We ran DFT-r2SCAN on In<sub>11</sub>Rh<sub>2</sub> (space group Pm) and found that its density is 7.46 g/cm³, its energy above competing phases is 51 meV/atom, its cohesive energy is 3.06 eV/atom and its states at Fermi level is 0.42 per eV per atom.
We ran r2SCAN+rVV10 on HgNaSn (space group P6<sub>3</sub>/mmc) and found that its density is 7.72 g/cm³, its energy above competing phases is 67 meV/atom, its cohesive energy is 1.97 eV/atom and its states at Fermi level is 0.27 per eV per atom.
When Ag<sub>2</sub>Cl<sub>4</sub>CsK (space group I-4) is calculated with r2SCAN+rVV10, the density is 3.83 g/cm³, the energy above competing phases is 62 meV/atom and the cohesive energy is 3.10 eV/atom.
We ran DFT-r2SCAN on Mg5Ag (space group R32) and found that its density is 3.07 g/cm³, its energy above competing phases is 37 meV/atom, its cohesive energy is 1.96 eV/atom and its states at Fermi level is 0.26 per eV per atom.
When F<sub>7</sub>Ga<sub>2</sub>Na (space group Imma) is calculated with DFT-r2SCAN, the density is 3.63 g/cm³, the energy above competing phases is 20 meV/atom and the cohesive energy is 4.22 eV/atom.
When Z-phase CrNTa is calculated with DFT-PBE, the density is 12.20 g/cm³, the energy above competing phases is -7 meV/atom, the cohesive energy is 6.61 eV/atom and the states at Fermi level is 0.34 per eV per atom.
We ran DFT-PBE on AsNaZn (space group P4/nmm) and found that its density is 4.33 g/cm³, its energy above competing phases is -81 meV/atom and its cohesive energy is 2.14 eV/atom.
When LuNiSb (F-43m) is measured, a = 6.219 Å (diffraction). When half-Heusler LuNiSb (space group F-43m) is calculated with DFT-PBEsol, the density is 9.983 g/cm³, the mean distance to the nearest neighbour is 2.678 Å, the lattice constant a is 6.184 Å and the mean distance from the Lu site to its 4 nearest neighbours is 2.678 Å.
When CuGa<sub>2</sub>Ru (space group P4/mmm) is calculated with DFT-r2SCAN, the density is 9.42 g/cm³, the energy above competing phases is 102 meV/atom, the cohesive energy is 4.19 eV/atom and the states at Fermi level is 0.29 per eV per atom.
We ran DFT-r2SCAN on F<sub>7</sub>KTe (space group Fmm2) and found that its density is 2.79 g/cm³ and its cohesive energy is 3.37 eV/atom.
When Cs2RbK3Sb2 (space group P-4m2) is calculated with DFT-r2SCAN, the density is 3.58 g/cm³, the energy above competing phases is 1 meV/atom and the cohesive energy is 1.78 eV/atom.
When LaCl3 (P63/m) is measured, the density is 3.842 g/cm³ (hexagonal, 293 K) and the cohesive energy is 4.84 eV per atom (heats of formation). We ran DFT-r2SCAN on hexagonal lanthanum(III) chloride and found that its density is 3.77 g/cm³, its energy above competing phases is -450 meV/atom and its cohesive energy is 4.75 eV/atom.
We ran r2SCAN+rVV10 on HgI<sub>3</sub>Rb (space group Ama2) and found that its density is 4.89 g/cm³, its energy above competing phases is 48 meV/atom and its cohesive energy is 2.04 eV/atom.
In the lab, TaSbO4 (Pna21) shows a density of 7.53 g/cm³ (stibiotantalite, calculated from X-ray cell). When TaSbO4 (space group Pna21) is calculated with DFT-r2SCAN, the density is 7.49 g/cm³, the energy above competing phases is -35 meV/atom and the cohesive energy is 6.07 eV/atom.
When FLu<sub>3</sub>O<sub>4</sub> (space group R-3m) is calculated with DFT-PBE, the density is 9.26 g/cm³, the energy above competing phases is 140 meV/atom and the cohesive energy is 6.75 eV/atom.
When Tl2V2Cl5F (space group P4/mmm) is calculated with r2SCAN+U, the density is 5.11 g/cm³ and the energy above competing phases is 35 meV/atom.
We ran r2SCAN+rVV10 on P<sub>2</sub>SbSe<sub>6</sub>Tl (space group P2<sub>1</sub>) and found that its density is 5.33 g/cm³, its energy above competing phases is 16 meV/atom and its cohesive energy is 3.09 eV/atom.
We ran r2SCAN+rVV10 on HfSe<sub>4</sub>Tl<sub>4</sub> (space group P-43m) and found that its density is 7.61 g/cm³, its energy above competing phases is 140 meV/atom and its cohesive energy is 3.69 eV/atom.
We ran DFT-r2SCAN on B<sub>4</sub>CoGd (space group Pbam) and found that its density is 7.41 g/cm³, its energy above competing phases is 24 meV/atom, its cohesive energy is 6.13 eV/atom and its states at Fermi level is 0.21 per eV per atom.
We ran DFT-r2SCAN on VReSn2As2 (space group P2_1/m) and found that its density is 9.43 g/cm³, its energy above competing phases is 178 meV/atom, its cohesive energy is 4.15 eV/atom and its states at Fermi level is 0.08 per eV per atom.
When Co<sub>4</sub>Mn<sub>2</sub>SbSn (space group P4/mmm) is calculated with DFT-PBE, the density is 9.01 g/cm³, the energy above competing phases is -5 meV/atom, the cohesive energy is 4.30 eV/atom and the states at Fermi level is 0.24 per eV per atom.
When LaH2 (Fm-3m) is measured, the density is 5.14 g/cm³ (fcc). When fluorite-type lanthanum dihydride (space group Fm-3m) is calculated with r2SCAN+rVV10, the density is 5.20 g/cm³, the energy above competing phases is -16 meV/atom, the cohesive energy is 3.72 eV/atom and the states at Fermi level is 0.30 per eV per atom.
We ran r2SCAN+U+rVV10 on Br<sub>7</sub>HgMnW (space group C2) and found that its density is 5.49 g/cm³ and its energy above competing phases is 44 meV/atom.
We ran DFT-r2SCAN on Na<sub>2</sub>NiP (space group Cmcm) and found that its density is 2.98 g/cm³, its cohesive energy is 2.93 eV/atom and its states at Fermi level is 0.34 per eV per atom.